According to r²SCAN, AuPd2 (space group I4/mmm, no. 139) has a real relative permittivity (n² − k²) at 633 nm of -11 and an absorptive part ε_2 of the complex permittivity for 633 nm light of 18.
According to HSE06, Ni2Mo3 (space group C2/m, no. 12) has a min. optical phonon freq. at Γ (imag. as negative) of 124.1 cm⁻¹.
At the optB88-vdW level, the (11-20) surface of ZnLiNaTe2 (space group P3m1, no. 156) (film thickness 13.3 Å) shows a surface electron affinity of 3.55 eV.
According to r2SCAN and r2SCAN+rVV10, CuSbS3 (space group R-3, no. 148) has a high-frequency dielectric constant of 11.8, a lattice contribution to the static dielectric constant of 3.88, an index of refraction (n) of 3.44, a birefringence Δn of 1.193, a below-gap reflectance of 0.302 and an electronic dipole polarizability of 19.3 Å³ per formula unit.
At the r2SCAN with HSE06 band edges level, C_O in Ba3P6O6N8 (space group P-3, no. 147) (remark: further charges may be stable) shows an unpaired-electron count n_unp at a net charge of +4 of 0.00, an unpaired-electron count n_unp at a net charge of +3 of 1, an unpaired-electron count n_unp at a net charge of +2 of 0.00, an unpaired-electron count n_unp at a net charge of +1 of 1, an unpaired-electron count n_unp at a net charge of 0 of 2 and an unpaired-electron count n_unp at a net charge of -1 of 1.
According to r²SCAN, IrNi2La8 (space group C2/m, no. 12) has a μ_0M of 0.030 T and a P(E_F) of 5 %.
At the r2SCAN with HSE06's shift level, (Ta2O5)0.403(Al2O3)0.21(SiO2)0.387 glass (remark: a learned potential made the glass) shows a computed optical band gap E_g from the Tauc plot of 4.891 eV and a RI at 633 nm of 1.860.
According to PET-MAD-S 1.6 (machine-learned potential), W2V5Ti (space group I4/mmm, no. 139) has an E_f of -0.05 eV per atom.
According to r²SCAN, NbP (space group I4_1md, no. 109) has a computed band gap of 0.00 eV. Measurements on it find a band gap of 0 eV (a metal, no gap).
According to r2SCAN+U, Bi2FeInO6 (space group R3) has a shear modulus μ of 36 GPa and a Young's modulus of 96 GPa.
According to r2SCAN+SOC, GaCu8 (space group I4/mmm, no. 139) has an E_f of -0.04 eV per atom.
According to r²SCAN, the (010) surface of NbTi5 (space group Amm2, no. 38) (film thickness 8.2 Å) has an avg. NN distance r_NN of 2.677 Å, a distance between the top and bottom atomic planes of the slab of 6.368 Å and a shortest interatomic distance of 2.463 Å.
At the PET-MAD-S 1.6 (machine-learned potential) level, ZnInF5 (space group C2/c) shows an E_f of -2.70 eV per atom.
At the r²SCAN level, Zn2Ca (space group P6_3/mmc, no. 194) shows a reflectivity for light of wavelength 450 nm of 71 %, a reflectivity for light of wavelength 550 nm of 68 %, a reflectivity for light of wavelength 633 nm of 71 % and a reflectivity for light of wavelength 650 nm of 71 %.
At the r2SCAN+rVV10 level, NbMnTlTe3 (space group P2_1/m, no. 11) shows a Tl-6s N(E_F) per eV per Tl atom of 0.021, a Tl-6p N(E_F) per eV per Tl atom of 0.043, a Mn-3d N(E_F) per eV per Mn atom of 0.19, a Nb-4d N(E_F) per eV per Nb atom of 0.50, a Te-5s N(E_F) per eV per Te atom of 0.002 and a Te-5p N(E_F) per eV per Te atom of 0.16.
At the r²SCAN level, La2MgAu4Sn (space group P-3m1) shows a bulk modulus B_0 of 81 GPa.